Computed values

Q: What does DFT (r2SCAN) give for NaBrO₂ (space group P2₁/c, #14)?
A: The static dielectric constant is 5.4.

Task: estimate the r2SCAN+rVV10 result for a (110)-oriented surface of Sn₄Ir₄Sr₃ (space group I4̄3m, #217).
Answer: surface energy γ 1.31 J/m2

Task: estimate the DFT (r2SCAN) result for TaUTe₈ (space group P4/mcc, #124).
Answer: D_calc 7.38 g cm⁻³, E_hull (compound itself excluded from the hull) 51 meV per atom, atomization energy per atom 3.59 eV/atom and total DOS at the Fermi energy 0.42 per eV per atom

Task: estimate the hybrid DFT (HSE06) result for Sc₅Lu₇O₁₈ (space group P2₁/c, #14).
Answer: calculated VBM–CBM gap 6.43 eV

Task: estimate the DFT (PBE) result for an atomically thin sheet of Mo₂SSe₃ (uniaxial Δa/a0 = +4%, with a the shortest lattice vector) (remark: doubtful).
Answer: electron affinity 4.04 eV

Q: What does DFT (PBEsol) give for ZnBeSe₂ (space group R3m, #160) ((0001) biaxial strain, ε = +0.5%)?
A: The effective mass of electrons is 0.15 m_e.

Q: What does a learned potential, quasi-harmonic to first order, on a structure that the potential relaxed and DFT didn't give for PrNi2As2 (space group P4/nmm)?
A: The thermal expansion coefficient along the c axis at room temperature from a machine-learned potential is 4.7 10⁻⁶/K.

Q: What does DFT (r2SCAN) give for RuSi₄P₄ (space group P2₁, #4)?
A: The atomic volume is 16.9 Å^3/atom.

Q: What does VASP (PBEsol with hybrid band edges) give for GeO2, doped with 10^15.6 cm⁻³ Al, grown at 900 °C with anion share 1 and 10^0 bar of hydrogen (remark: hydrogen from H2 or its compound with the anion, whichever gives it the lower chemical potential)?
A: The acceptor energy level is 0.313 eV.

Task: estimate the r2SCAN+rVV10 result for MnCl₂ (space group P4₂/mnm, #136).
Answer: D_calc 3.17 g cm⁻³, E_hull (compound itself excluded from the hull) 6 meV per atom and atomization energy per atom 3.69 eV/atom
As measured, MnCl2 (R-3m) has a cohesive energy of 3.5 eV per atom (heats of formation). As measured, MnCl2 (scacchite, R-3m) has a density of 2.977 g/cm³ (given as specific gravity).

Q: What does r2SCAN+U give for Fe₄BaO₇ (space group Pm, #6)?
A: The calculated VBM–CBM gap is 2.45 eV.

Q: What does DFT (r2SCAN) give for Cs₂N₃Cl (space group I4/mmm, #139)?
A: The D_calc is 3.44 g cm⁻³, the E_hull (compound itself excluded from the hull) is 24 meV per atom and the atomization energy per atom is 3.69 eV/atom.

Q: What does DFT (r2SCAN) give for CdBrF (space group Pnma)?
A: The total magnetic moment per atom is 0.00 μB per atom.

Q: What does rigid-ion Morse (force field) give for rutile SnO₂ (space group P4₂/mnm, #136) ((001) biaxial strain, ε = +1.5%)?
A: The E_strained − E_unstrained is 6.708 meV per atom and the mean in-plane normal stress in the tension-positive convention is 5.828 GPa.

Q: What does DFT (r2SCAN) give for 6H hexagonal perovskite Ta₂SrBa₃O₉?
A: The atomic volume is 16.5 Å^3/atom.
In the lab, it shows a volume of 16.35 Å³/atom (diffraction).

Task: estimate the DFT (PBEsol) result for hexagonal Li₃P ((0001) biaxial strain, ε = +1%).
Answer: out-of-plane strain normal to (0001) -0.065 %

Task: estimate the r2SCAN with the coupling to phonons result for Al₃Be₅B₄ (space group I4̄2m, #121).
Answer: γ (r2SCAN) 4.47 mJ/(mol K²)

Task: estimate the r2SCAN+rVV10 result for TlNaS (space group P4/nmm, #129).
Answer: D_calc 5.79 g cm⁻³, E_hull (compound itself excluded from the hull) 59 meV per atom and atomization energy per atom 2.97 eV/atom

Q: What does DFT (PBE) give for Ga₃PAs₂ (space group I4̄m2, #119)?
A: The enthalpy of formation is -0.36 eV/atom.

Q: What does DFT (PBE) give for NiHfGe (space group F4̄3m, #216) (remark: without LO-TO splitting)?
A: The highest-frequency Γ mode without LO–TO splitting is 240 1/cm.

Task: estimate the r2SCAN+D4 result for PNH₃Cl₃ (space group P2₁/m, #11).
Answer: enthalpy of formation -0.59 eV/atom

Task: estimate the HSE06+D3 result for InN₂H₇F₂ (space group C2/m, #12).
Answer: enthalpy of formation -0.87 eV/atom

Task: estimate the r2SCAN+D4 result for ZnTiH2Se4 (space group P-1).
Answer: total magnetic moment per atom 0.00 μB per atom

Q: What does DFT (PBEsol) give for cubic BAs ((001) biaxial strain, ε = +2.4%)?
A: The D_calc is 5.035 g cm⁻³, the mean nearest-neighbor separation is 2.095 Å, the shortest B nearest-neighbour distance is 2.095 Å, the longest B–neighbour distance in the first coordination sphere is 2.095 Å and the out-of-plane strain normal to (001) is -1.271 %.
When unstrained BAs (F-43m) is measured, the density is 5.22 g/cm³.